[r2SCAN+rVV10] CsTe2F9 (space group P-1): atomic volume = 17 A^3/atom
[r2SCAN] BaSr5 (space group C2/m): atomic volume = 58 A^3/atom
[HSE06] ordered Cd0.4Zn0.6O (space group Cm), -2.4% uniaxial strain along [100]: atomic volume = 13 A^3/atom
[r2SCAN+rVV10] W2Te2SeS (space group P21/c): atomic volume = 23 A^3/atom
[MACE-MPA-0 (machine-learned potential)] cubic MoC: atomic volume = 10 A^3/atom
[r2SCAN] avicennite (Tl2O3): atomic volume = 15 A^3/atom; vs expt.: volume 14.65 Å³/atom (diffraction)
[r2SCAN] NdMoO4Cl (space group Pbam): atomic volume = 19 A^3/atom
[r2SCANh] ZrVO4 (space group P2/c): atomic volume = 10 A^3/atom